Computed values

Crystal, Symmetry, Case, lab value, Method, Remark, Result
gray As, R-3m, -, -, HSE06 with spin–orbit coupling, -, intrinsic Saa(300 K) 16 μV K⁻¹; intrinsic Saa(600 K) 26 μV K⁻¹; intrinsic Saa(900 K) 29 μV K⁻¹; intrinsic Seebeck coefficient along the c axis at 300 K -6 μV K⁻¹; intrinsic Seebeck coefficient along the c axis at 600 K -12 μV K⁻¹; intrinsic Seebeck coefficient along the c axis at 900 K -21 μV K⁻¹
triclinic MnBr2F8, P-1, -, -, r2SCAN+rVV10, -, formation energy per atom -1.4 eV atom⁻¹
hexagonal InHf3N2, P6_3/mmc, -, -, r2SCAN, -, shear modulus G 117 GPa; modulus of elasticity 290 GPa; Poisson ratio (ν) 0.24; density 12.5 g/cm³; bulk modulus −V(∂P/∂V) 183 GPa; universal anisotropy factor AU 0.11
ZrNCl on HfSeS, -, -, -, r2SCAN+rVV10 with HSE06 band edges, -, conduction band step from HfSeS to ZrNCl 0.223 eV
film of Ag2SiO3(001) on Rb2ZnCl4(001), -, -, -, r2SCAN+rVV10, -, separation work 0.698 J m-2; minimum distance across the interface d_min 2.02 Å; interface dipole barrier 0.0855 eV
monoclinic Mg3La3AlGa2Si3, C2, -, -, r2SCAN, -, lowest optical phonon frequency at Γ (imaginary shown as negative) 77.16 1/cm
Ni(HSeO3)2·4H2O, C2/c, -, -, r2SCAN+U+rVV10, -, log-log slope of magnetic moment versus volume -0.02; bulk modulus −V(∂P/∂V) 32.9 GPa
Ba4As2O, Cmce, -, -, HSE06, -, computed direct gap Eg^dir 1.38 eV; computed electronic band gap Eg with SOC included 1.32 eV
Au6InAl, C2/m, -, -, r2SCAN, -, Al NQCC (absolute value) 12.5 MHz; highest NQR transition frequency for Al 3.62 MHz
orthorhombic gallium vanadate, Cmcm, n-type conduction, -, r2SCAN with spin–orbit coupling, -, largest ratio of power factor to scattering time at 300 K 27 ×10¹⁰ W/(m K² s); largest ratio of power factor to scattering time at 600 K 32 ×10¹⁰ W/(m K² s); largest ratio of power factor to scattering time at 900 K 29 ×10¹⁰ W/(m K² s)
triclinic TmLuO2(O2), P-1, (11-1) surface plane, -, r2SCAN+rVV10, 4f levels left out, CBM depth below vacuum (semi-local functional) 1.88 eV; surface ionization energy (IE) calculated with a semilocal XC functional 5.61 eV
triclinic SrSi7P10, P1, P_{i}, -, r2SCAN with HSE06 band edges, further charges may be stable, PL band width W(300 K) for electron capture by the +2 state 0.35 eV
monoclinic C24H22Cl6N6O4Zn, C2, -, -, r2SCAN+rVV10 shifted to the HSE06 gap, -, "refractive index n at 49° from [100] (λ = 589 nm) 1.66; refractive index nb at 589 nm 1.73; n (λ = 589 nm, E at 34° to c) 1.86"
tetragonal YPd2GeSi, I4mm, -, -, r2SCAN, -, mean Bader atomic volume of yttrium 15.6 Å³; mean Bader atomic volume of palladium 19.1 Å³; mean Bader atomic volume of germanium 18.8 Å³; mean Bader atomic volume of silicon 15.1 Å³
brown phase BaNd2CuO5, -, at 300 K, -, r2SCAN, -, a-axis lattice thermal conductivity of a single 100 nm grain 2.9 W/(m·K); b-axis lattice thermal conductivity of a single 100 nm grain 2.9 W/(m·K); grain-interior phonon thermal conductivity parallel to c at 100 nm grain size 3.0 W/(m·K)
monoclinic La2Pd2In3, C2/m, -, -, r2SCAN, -, interband contribution to ε2 at 3 eV 10; interband contribution to ε2 at 5 eV 7.6
L12 VPd3, -, +1.6% biaxial strain in the (111) plane, unstrained VPd3 (I4/mmm): volume 14.34 Å³/atom (diffraction), HSE06, not the ground state, atomic volume 15 A^3/atom
half-Heusler ScNiSb, F-43m, -, -, r2SCAN, -, 5p-projected electron count per Sb site in the occupied bands 3.9; occupied Sb 5p band center relative to the valence band maximum -3.61 eV
cubic LuIn3, Pm-3m, -, -, r2SCAN, -, ωp 6.74 eV; Fermi velocity vF (rms) 9.40 ×10⁵ m/s; product of electrical resistivity ρ and carrier mean free path λ 11.0 ×10⁻¹⁶ Ω m²
rhombohedral MgZrN2, R-3m, free holes, -, r2SCAN with spin–orbit coupling, -, thermopower S with 1e+18 carriers/cm³ at 300 K 636 μV K⁻¹; thermopower S with 1e+19 carriers/cm³ at 300 K 439 μV K⁻¹; thermopower S with 1e+20 carriers/cm³ at 300 K 247 μV K⁻¹; thermopower S with 1e+21 carriers/cm³ at 300 K 82 μV K⁻¹
monoclinic PtS6F2, C2/m, on the lattice of NiS6F2, -, r2SCAN+rVV10, without LO-TO splitting, top zone-centre optical mode 556 1/cm
orthorhombic Y3Au, Pnma, -, -, r2SCAN, -, magnetic moment 0.1 Bohr magnetons per atom
orthorhombic KFeZrS3, Cmcm, -, -, r2SCAN, -, g(EF) 0.25 per eV per atom
tetragonal Na2LiPSe4, I-4, -, -, PBEsol, -, hole effective mass (harmonic mean over directions) 0.872 m0